Task: estimate the DFT (r2SCAN) result for Ba4CuNb3O12 (Im-3m).
Answer: energy above hull 67 meV/atom, cohesive energy 6.21 eV/atom and density 6.43 g/cm³

Q: What does DFT (r2SCAN) give for ω-Ti?
A: The lattice constant a is 4.568 Å, the lattice constant c is 2.824 Å, the density is 4.672 g/cm³, the mean distance to the nearest neighbour is 2.700 Å, the shortest distance from Ti to its first shell of neighbours is 2.637 Å and the longest distance from Ti to its first shell of neighbours is 2.992 Å.
As measured, it has a = 4.62, c = 2.829 Å (300 K, X-ray diffraction). As measured, Ti (α, hexagonal close-packed, P63/mmc) has a density of 4.51 g/cm³ (298 K).

Task: estimate the DFT (r2SCAN) result for Ta₃InC₂ (P6₃/mmc).
Answer: plasma frequency 1.82 eV, rms Fermi velocity 4.54 ×10⁵ m/s, resistivity times mean free path 71.0 ×10⁻¹⁶ Ω m², lowest plasma frequency 1.58 eV, highest plasma frequency 1.93 eV and resistivity times mean free path along best axis 64.9 ×10⁻¹⁶ Ω m²

Task: estimate the r2SCAN+rVV10 with HSE06 band edges result for a Rb-site vacancy (V_Rb) in Rb₂GeS₃ (C2/m) (most favourable growth environment for this defect, position 4i, (x, y, z) = (0.08, 0, 0.36)) (remark: further charges may be stable).
Answer: formation energy with Fermi level at valence band top (charge 0) 1.29 eV and formation energy with Fermi level at valence band top (charge -1) 2.40 eV

Q: What does r2SCAN+rVV10 give for C₁₁H₁₀N₄O (Aea2)?
A: The electron mass (along c) is 3.3 m_e, the electron mass (along b) is 4.1 m_e and the electron mass (along a) is 4.6 m_e.

Task: estimate the r2SCAN+rVV10 result for VP₅O₁₅ (Pc).
Answer: energy above hull 121 meV/atom, cohesive energy 5.26 eV/atom and density 2.79 g/cm³

Q: What does DFT (r2SCAN) give for HfZrAu (I4mm)?
A: The states at the Fermi level is 0.37 per eV per atom.

Q: What does hybrid DFT (HSE06) give for an In dopant on a Si site (In_Si) in sinoite (Si₂ON₂) (remark: further charges may be stable)?
A: The zero phonon line (electron capture at charge 0) is 5.77 eV, the relaxation energy (electron capture at charge 0) is 1.11 eV, the mean phonon energy (electron capture at charge 0) is 89 meV, the lower bound on the Huang Rhys factor (electron capture at charge 0) is 12.6, the classical barrier to nonradiative capture (electron capture at charge 0) is 4.86 eV and the emission peak if radiative (electron capture at charge 0) is 4.65 eV.

Q: What does DFT (r2SCAN) give for MgGaSnS₄ (Imma)?
A: The absorption of a small sphere in water (400 to 700 nm) is 4.8 μm²/μm³ and the absorption of a small sphere in water (700 to 1350 nm) is 9.4 μm²/μm³.

Q: What does r2SCAN+rVV10 shifted to the HSE06 gap give for Ba₅Sb₃ (P6₃/mcm)?
A: The theoretical onset above band gap is 0.42 eV, the onset of direct absorption at 10 per μm is 1.59 eV, the direct absorption at 589 nm is 32 per μm and the efficiency of an ideal solar cell 0.5 μm thick by direct absorption is 5.4 %.

Q: What does HSE06+D3(BJ) give for C₇H₁₀N₂O₂ (P1̄) (2 GPa)?
A: The theoretical smallest direct gap is 5.735 eV.

Task: estimate the DFT (r2SCAN) result for Ti₂WIn (P4/mmm) (+1% uniaxial deformation along [110]).
Answer: lowest optical phonon at the zone centre (negative if imaginary) 119.3 cm⁻¹

Task: estimate the DFT (r2SCAN) result for Sr₂Pd₃Si₅ (Ibam) (remark: metallic, and in good metals electrons carry most of the heat).
Answer: bulk over shear modulus 2.04, longitudinal sound speed 5.42 km/s, transverse sound speed 2.95 km/s, mean sound speed 3.29 km/s, Debye temperature 372 K and minimum lattice thermal conductivity 0.91 W/(m K)

Q: What does DFT (PBEsol) give for BaSrO₄ (C2/m) (superlattice period 1 + 1)?
A: The electron effective mass is 0.58 m_e.

Q: What does DFT (r2SCAN) give for BPSe₄ (I4̄)?
A: The field gradient Vzz (B) is 0.156 ×10²¹ V/m², the field gradient's asymmetry (B) is 0.00, the quadrupole coupling size (B) is 0.153 MHz, the highest NQR line (B) is 0.077 MHz, the field gradient Vzz (P) is 0.25 ×10²¹ V/m² and the field gradient's asymmetry (P) is 0.00.

Task: estimate the r2SCAN+rVV10 result for hexagonal Pt₂Si₃(0001) on cubic Lu₂O₃(110) (remark: this method failed a lab check: work of separation).
Answer: work of separation 1.77 J/m²

Task: estimate the DFT (r2SCAN) result for SrZr(PO4)2 (P-1) (at 300 K).
Answer: lattice thermal conductivity 1.8 W/(m K), isotopically pure lattice thermal conductivity 1.8 W/(m K), lattice thermal conductivity in 100 nm grains 1.6 W/(m K), lattice thermal diffusivity 0.86 mm²/s, isochoric heat capacity 2.12 MJ/(m³ K) and heat capacity weighted anharmonic linewidth percent of frequency 3.0

Task: estimate the OFR2 result for Sb substituting for Sn (4-fold site) in Ru3Sn7 (Im-3m) (1 in 28) (remark: doubtful: it includes the strain energy of another functional's geometry).
Answer: substitution energy -0.19 eV

Task: estimate the r2SCAN shifted to the HSE06 gap result for Tl₄CdV₅O₁₅Cl (P4).
Answer: onset of direct absorption at 1 per μm 3.13 eV, theoretical onset above band gap 0.23 eV, onset of direct absorption at 10 per μm 3.81 eV, direct absorption at 589 nm 0.00 per μm and efficiency of an ideal solar cell 0.5 μm thick by direct absorption 3.6 %

Q: What does DFT (r2SCAN) give for Hf3Au2Al (Fd-3m) (remark: metallic, and in good metals electrons carry most of the heat)?
A: The bulk over shear modulus is 2.79, the longitudinal sound speed is 3.90 km/s, the transverse sound speed is 1.92 km/s, the mean sound speed is 2.16 km/s, the Debye temperature is 241 K and the minimum lattice thermal conductivity is 0.60 W/(m K).

Task: estimate the DFT (r2SCAN) result for CoInTiSe3 (P21/m).
Answer: field gradient Vzz (Co) 2.61 ×10²¹ V/m², field gradient's asymmetry (Co) 0.11, quadrupole coupling size (Co) 26.5 MHz, highest NQR line (Co) 5.67 MHz, field gradient Vzz (In) 6.15 ×10²¹ V/m² and field gradient's asymmetry (In) 0.80

Q: What does r2SCAN+D3(BJ) give for RbTaSI₄ (C2) (at the lattice parameters of RbTaSBr₄)?
A: The lowest optical phonon at the zone centre (negative if imaginary) is 52.83 cm⁻¹.

Task: estimate the r2SCAN+U result for Bi₂FePd₃O₈ (P1̄) (absolute temperature 300 K) (remark: metallic, and in good metals electrons carry most of the heat; the lattice part leaves out scattering by electrons, so may be too high).
Answer: lattice thermal conductivity (a) 3.6 W/(m K), lattice thermal conductivity (b) 5.3 W/(m K) and lattice thermal conductivity (c) 4.8 W/(m K)

Q: What does r2SCAN+rVV10 give for TiCo (Pm3̄m) (NSP calculation)?
A: The density is 6.96 g/cm³, the cohesive energy is 5.21 eV/atom and the states at Fermi level is 1.399 per eV per atom.

Task: estimate the DFT (r2SCAN) result for La₄Zr₃O₁₂ (P1) (remark: signs depend on the cell's orientation).
Answer: electrons' part of the Pockels coefficient (r11) 0.31 pm/V, electrons' part of the Pockels coefficient (r13) -0.13 pm/V, electrons' part of the Pockels coefficient (r23) 0.00 pm/V, electrons' part of the Pockels coefficient (r21) 0.11 pm/V, electrons' part of the Pockels coefficient (r12) 0.08 pm/V and electrons' part of the Pockels coefficient (r31) -0.02 pm/V

Task: estimate the hybrid DFT (HSE06) result for Cd₄SSe₂Te (P2/m).
Answer: theoretical band gap 0.00 eV

Task: estimate the HISS result for SrLaPd₂As₂ (Imm2).
Answer: theoretical band gap 0.00 eV

Task: estimate the DFT (r2SCAN) result for a dilute Si solute in Mo3Co2N (P4132) (remark: it replaces Co; with a chemical potential of 0.0 eV for the replaced atom).
Answer: heat of solution from its element -1.35 eV

Q: What does DFT (r2SCAN) give for the (100) surface of Y2SiTe (I41/amd)?
A: The adsorption energy of whole CH4 in r2SCAN is -0.18 eV.

Q: What does r2SCAN+U give for CoMn₂V₃(PO₄)₆ (P1)?
A: The shear modulus is 53.6 GPa, the Young's modulus is 142 GPa, the Poisson ratio is 0.32, the density is 3.39 g/cm³, the hydrostatic bulk modulus is 133 GPa and the universal anisotropy index is 0.23.

Q: What does hybrid DFT (HSE06) give for Cs3Ca2US6 (C2/m)?
A: The theoretical least direct gap is 2.99 eV.

Q: What does DFT (r2SCAN) give for GaAlAsSb (Pmc2₁) (+1% (100) biaxial strain, out-of-plane dimension fixed)?
A: The energy relative to the unstrained cell is 2.492 meV/atom and the mean in-plane stress, positive in tension is 1.510 GPa.